[DFT-HSE06] FrBaF₃ in R3c: V/N = 25.8 Å³ per atom
[DFT-r2SCAN] YPtAl₂ in Cmcm: 4d-projected electron count per Y site in the occupied bands = 2.1, Y 4d-band center vs. EF (occupied states) = -2.41 eV, 5d-projected electron count per Pt site in the occupied bands = 9.0, Pt 5d-band center vs. EF (occupied states) = -4.12 eV, 3p-projected electron count per Al site in the occupied bands = 2.3, Al 3p-band center vs. EF (occupied states) = -3.05 eV
[DFT-HSE06] Zn₈Si₁₈O₄₁(BO₃)₂ in C2: calculated minimum direct energy gap = 5.87 eV
[DFT-r2SCAN] TiCoRuSn in F4̄3m: density of states at the Fermi level with spin-orbit coupling = 0.37 per eV per atom
[DFT-r2SCAN] YNbO₄ (yttrium niobate) in I4₁/amd: vibrational Helmholtz energy A_vib at 50 K = 65 meV atom⁻¹, vibrational Helmholtz energy A_vib at 100 K = 63 meV atom⁻¹, vibrational Helmholtz energy A_vib at 200 K = 52 meV atom⁻¹, vibrational Helmholtz energy A_vib at 298 K = 33 meV atom⁻¹, vibrational Helmholtz energy A_vib at 600 K = -61 meV atom⁻¹, vibrational Helmholtz energy A_vib at 1000 K = -241 meV atom⁻¹
[DFT-HSE06] C₂₁H₁₅FO in C2: calculated energy band gap = 3.13 eV
[PBEsol+U] NiWO4 in P2/c, +1% biaxial strain in the (001) plane (remark: not the ground state): largest atomic spin magnetic moment = 1.777 μ_B [lab value: NiWO4 (P2/c): ordered moment = 2.25 μB (for Ni, by neutron diffraction, on a single crystal)]
[DFT-r2SCAN] LaNi2Si in Pmmn: V/N = 17.5 Å³ per atom [lab value: LaNi2Si (R-3m): volume = 17.63 Å³/atom (293 K, diffraction)]
[DFT-r2SCAN] CdIn in I41md: middle principal plasma frequency normalised by the highest = 1, integrated solar absorptance A_sol of an optically flat surface = 16 %, visible light transmittance of a film 10 nm thick = 14 %, −ε′/ε″ (633 nm) = 1.54, reflectivity R(λ = 633 nm) = 85 %, polarization contrast in reflectance at 633 nm = 4 points
[DFT-r2SCAN] FeRh2Zn in P4/mmm: shortest Fe–Rh distance = 2.58 Å, shortest Rh–Zn distance = 2.58 Å
[DFT-r2SCAN] Ag₁₀Au₂In₃Bi in Pmmm: V/N = 18.9 Å³ per atom
[DFT (LDA)] Pb₂As₂S₃Po₂ in P3̄m1: V/N = 25.3 Å³ per atom
[DFT-r2SCAN] ordered AlP₀.₈Sb₀.₂ in Cm (remark: without LO-TO splitting): highest optical phonon frequency at Γ = 436 cm⁻¹
[DFT-r2SCAN] Co₃P₂ (cobalt(II) phosphide) in P4̄m2: shortest Co–P distance = 2.14 Å
[r²SCAN+rVV10 with HSE06 band edges] rhombohedral KDyS₂(101̄1) on a rhombohedral Sb₂Te₃(0001) substrate (remark: 4f levels left out): VBO (KDyS₂ − Sb₂Te₃) = -0.842 eV, CBO (KDyS₂ − Sb₂Te₃) = 2.11 eV
[DFT-r2SCAN] Ta₂FeB₂ in Cmmm: ωp = 2.34 eV, rms Fermi velocity ⟨v_F²⟩^(1/2) = 3.41 ×10⁵ m/s, ρλ = 33.4 ×10⁻¹⁶ Ω m², plasma frequency along the direction where it is lowest = 2.11 eV, ωp,max = 2.71 eV, resistivity–mean free path product along the best axis = 25.7 ×10⁻¹⁶ Ω m²
[Boltzmann equation in r²SCAN+U] Ca₂W₃O₈ in Cm: relative contribution of phonon coherences to the lattice thermal conductivity at 300 K (BTE, r2SCAN+U) = 1.89 %, lattice thermal conductivity anisotropy κ_max/κ_min at 300 K (r2SCAN+U, BTE) = 1.86, r2SCAN+U BTE phonon thermal conductivity κph in the direction of poorest heat conduction at 300 K = 7.25 W/(m·K), mean phonon Γ/ω at 300 K (r2SCAN+U BTE) = 1.11 %, directionally averaged κL at 300 K (BTE, r2SCAN+U) = 10.63 W/(m·K)
[DFT-r2SCAN] Sc₅AgGa₄ in P4/mmm: width of the energy range where the principal components of Re ε differ in sign = 0.00 eV, average interband dielectric loss factor ε″ over the 800–2500 nm band = 35
[DFT-r2SCAN] Rh in Fm-3m, dilute Sc solute (remark: it replaces Rh): solution energy referenced to the solute's elemental chemical potential = -2.27 eV, enthalpy of solution at saturation = 0.65 eV, volume change of the host lattice = 4.0 Å³ per solute atom, strongest solute–vacancy binding energy among neighboring sites = 0.00 eV
[DFT-r2SCAN] CaPt2Zn4 in P42/mnm: ratio of absorption cross-section to particle volume for a small sphere suspended in water at wavelengths of 400 to 700 nm = 20 μm²/μm³, ratio of absorption cross-section to particle volume for a small sphere suspended in water at wavelengths of 700 to 1350 nm = 5.6 μm²/μm³
[DFT-r2SCAN] NiZn2Al6 in P-62m: real dielectric function ε1(633 nm) = -20, ε2 at 633 nm = 43
[DFT-HSE06] CaGaB₃O₇ in Cmme: V/N = 8.7 Å³ per atom
[DFT-HSE06] ordered Zn₀.₂₅Cd₀.₇₅ZrBi in I4mm: V/N = 24.5 Å³ per atom
[DFT-r2SCAN] ScNbNi₆ in Pmm2: avg. Bader vol. (Sc) = 9.4 Å^3, avg. Bader vol. (Nb) = 12.8 Å^3, avg. Bader vol. (Ni) = 12.7 Å^3
[r²SCAN with HSE06 band edges] SrMgSbF in P4/nmm, vacant F site (VF), at the chemical potential limit most favorable to the defect: E_f(q = +1, EF = E_VBM) = -0.61 eV, E_f(q = 0, EF = E_VBM) = 0.62 eV, E_f(q = -1, EF = E_VBM) = 2.88 eV
[DFT-r2SCAN] Mg₂Ir₃Sb in P3̄m1: density of states at the Fermi level with spin-orbit coupling = 0.29 per eV per atom
[DFT-r2SCAN] Na₂CoSn₅ in C2: G-modulus = 19 GPa, Young modulus = 49 GPa
[DFT-r2SCAN] ScMo in P4/nmm: electron–phonon coupling constant λ = 0.26, relative contribution of the three lowest phonon branches to λ = 33 %, superconducting transition temperature = 0.00 K, anisotropic superconducting transition temperature = 0.00 K, phonon-enhanced Sommerfeld coefficient = 3.9 mJ/(K² mol of formula units), D(EF) including both spins = 0.65 per eV per atom
[MACE-MPA-0 (machine-learned potential)] SrBO3 in P1: lowest optical phonon frequency at Γ (imaginary shown as negative) = 75.04 cm⁻¹
[MACE-MPA-0 (machine-learned potential)] Ti₃Rh₂Cu in P3̄m1 (remark: without LO-TO splitting): highest optical phonon frequency at Γ = 231 cm⁻¹
[r²SCANh] PbRuO₃ in P2₁/m, 4 GPa: calculated minimum direct band gap = 1.108 eV
[r²SCAN+U] Pb₇Fe₇F₃₄ in P1̄: depth of the other spin channel's band edge below the valence band maximum = 2.00 eV, absolute difference between majority- and minority-spin CBM energies = 0.04 eV